DFT results

crystal  symmetry  case  theory  remark  result  measured
In₇Mg₄Zn  No. 164  -  r2SCAN meta-GGA  -  absorption cross section per particle volume (C_abs/V) for a small sphere immersed in water, 400 to 700 nm 4.9 μm²/μm³; absorption cross section per particle volume (C_abs/V) for a small sphere immersed in water, 700 to 1350 nm 1.5 μm²/μm³  -
lithium platinate (Li₂PtO₃)  No. 12  +1.5% [100] uniaxial strain  DFT (PBEsol)  -  atomic volume 9.3 Å³ per atom  -
low quartz (silica)  -  Mg–As complex (Mg_Si–As_Si)  r2SCAN meta-GGA  -  metastable E(-1/-2) - E_VBM 5.58 eV  -
bilayer Ruddlesden–Popper La327  No. 63  -  r2SCAN meta-GGA  -  atomic volume 12.6 Å³ per atom  volume = 12.56 Å³/atom (diffraction)
MgNiO₄Sn  No. 74  temperature: 600 K  r2SCAN+U  -  intragranular κ_lat along the a axis (grain size 100 nm) 5.6 W/m·K; intragranular κ_lat along the b axis (grain size 100 nm) 7.8 W/m·K; phonon thermal conductivity in the c direction inside one 100 nm grain 5.7 W/m·K  -
cubic zinc peroxide (210)  -  top layer half a plane of O, then half a plane of Zn, half a plane of O and O, from the bulk band edges  HSE06 hybrid DFT  -  surface ionization potential 6.67 eV  -
BiCu₄Ge₂Hf₄Sb₃Si₂  No. 42  -  r2SCAN meta-GGA  -  average nearest-neighbor distance around Bi (CN = 8) 2.840 Å  -
samarium arsenate (SmAsO₄)  No. 88  n-type carriers  r2SCAN with spin–orbit coupling  -  Seebeck coefficient (1e+18 cm⁻³ doping, 300 K) -424 μV K⁻¹; Seebeck coefficient (1e+19 cm⁻³ doping, 300 K) -240 μV K⁻¹; Seebeck coefficient (1e+20 cm⁻³ doping, 300 K) -151 μV K⁻¹; Seebeck coefficient (1e+21 cm⁻³ doping, 300 K) -87 μV K⁻¹  -
GaPS2Se2  C2  -  PET-OMat-S+D3(BJ) (machine-learned potential)  without LO-TO splitting  highest optical phonon frequency at Γ 517 cm-1  -
Cu2CdTiSe4  Amm2  -  r2SCANh  doubtful: it includes the strain energy of another functional's geometry  ΔE relative to the I4̄2m configuration 76.28 meV/atom  -
ErRbS₂  No. 166  -  GW (G0W0@r2SCAN)  4f levels left out  theoretical min. direct gap 4.86 eV; Z_VBM 0.78; quasiparticle renormalization factor Z at the CBM 0.82  -
La4Bi2SbSe  P2/m  -  r2SCAN+rVV10  -  interband ε2 at 3 eV 11; interband ε2 at 5 eV 8.9  -
CdCu₂S₃SeSn  No. 8  -  r2SCAN meta-GGA  -  NN Cu–S separation 2.29 Å; NN Sn–S separation 2.45 Å; NN Cu–Se separation 2.46 Å; NN Cd–S separation 2.55 Å  -
InIr₃Sc₄  No. 123  -  r2SCAN meta-GGA  -  interband ε2 at 3 eV 10; interband ε2 at 5 eV 15  -
InSTe  No. 63  -  HISS  -  lowest zone-centre optic mode frequency (negative when imaginary) -91.99 cm-1  -
Co₉Hf₂Zr  No. 166  -  r2SCAN meta-GGA  -  ρ 10.28 g/cm^3; energy relative to the most stable decomposition products 43 meV/atom; E_coh per atom 5.27 eV/atom; total density of states (TDOS) at EF 1.01 per eV per atom  -
Mg₉YZn₂  No. 141  -  r2SCAN meta-GGA  -  absorption cross section per particle volume (C_abs/V) for a small sphere immersed in water, 400 to 700 nm 11 μm²/μm³; absorption cross section per particle volume (C_abs/V) for a small sphere immersed in water, 700 to 1350 nm 2.5 μm²/μm³  -
Cu₂SiTe₃  No. 9  excess electron self-trapped as a small polaron  r2SCAN+rVV10  no self-trapped carrier was found  polaron stabilization energy 0.00 eV  -
Y6SbAs2Se3  C2/m  -  r2SCAN+rVV10  -  theoretical electronic band gap Eg with SOC included 0.00 eV  -
Hf₃PdRh₂  No. 123  -  r2SCAN meta-GGA  -  total DOS at the Fermi energy calculated with SOC 0.81 per eV per atom  -
Au₂BaF₁₂  No. 1  -  r2SCAN+rVV10 shifted to the HSE06 gap  -  photon energy at which the direct absorption coefficient reaches 1 μm⁻¹ 4.21 eV; theoretical absorption onset relative to the band gap 0.13 eV; photon energy at which the direct absorption coefficient reaches 10 μm⁻¹ 4.52 eV; 589 nm absorption coefficient due to k-conserving transitions 0.00 per μm; maximum theoretical PV efficiency for a 0.5-micrometer-thick absorber (direct absorption only) 0.0 %  -
Bi₈S₉Se₃ (001)  No. 2  atoms: as cut  HSE06, as a correction to r2SCAN+rVV10  -  surface ionisation potential at the HSE06 level 5.76 eV; surface EA (HSE06) 4.13 eV  -
AgAlO₂(101̄0) [P6₃/mmc]/GaAs(110) [F4̄3m] heterojunction  -  -  r2SCAN+rVV10 with HSE06 band edges  -  Ev(AgAlO₂) - Ev(GaAs) -2.13 eV; Ec(AgAlO₂) - Ec(GaAs) -0.562 eV  -
MgCdZn2  I4/mmm  -  r2SCAN meta-GGA  -  D(E) averaged from about 0.2 eV below to about 0.2 eV above EF 0.299 states/eV per atom; directionally averaged bare plasma frequency 9.311 eV; Drude plasma frequency for light polarized in the basal plane 9.163 eV; ħω_p,c 9.600 eV; direction-averaged resistivity scaling figure of merit (ρ0λ) 8.097 10⁻¹⁶ Ω m²; basal-plane ρλ 8.460 10⁻¹⁶ Ω m²  -
Sb₂Se₂Te  No. 160  -  HSE06+D3  -  atomic volume 26.9 Å³ per atom  volume = 28.79 Å³/atom (diffraction)
Cl₆MnRb₂Sn  No. 225  -  r2SCAN+U+rVV10  -  atomic volume 29.2 Å³ per atom  -
SrIn  Fdd2  -  r2SCAN meta-GGA  -  bulk modulus B0 30 GPa  -
CeO₁₂Rb₂U₃  No. 166  -  r2SCAN shifted to the HSE06 gap with spin–orbit coupling  -  n(E ⊥ c) at 589 nm 2.03; n (E ∥ c, λ = 589 nm) 2.05  -
orthorhombic lanthanum gallate  No. 62  -  HSEsol  -  clamped-ion dielectric permittivity ε(∞) 4.38  -
C26H34Br2N2  P-1  -  r2SCAN+rVV10  -  formation energy per atom -0.08 eV/atom  -
Cu₃O₅Sr₂  No. 65  -  r2SCAN meta-GGA  -  largest sphere-integrated spin magnetic moment 0.50 Bohr magnetons  -
Ag₂Mg₂O₆Te  No. 12  n-type carriers  HSE06 with spin–orbit coupling  -  Seebeck coefficient (1e+18 cm⁻³ doping, 300 K) -408 μV K⁻¹; Seebeck coefficient (1e+19 cm⁻³ doping, 300 K) -217 μV K⁻¹; Seebeck coefficient (1e+20 cm⁻³ doping, 300 K) -71 μV K⁻¹  -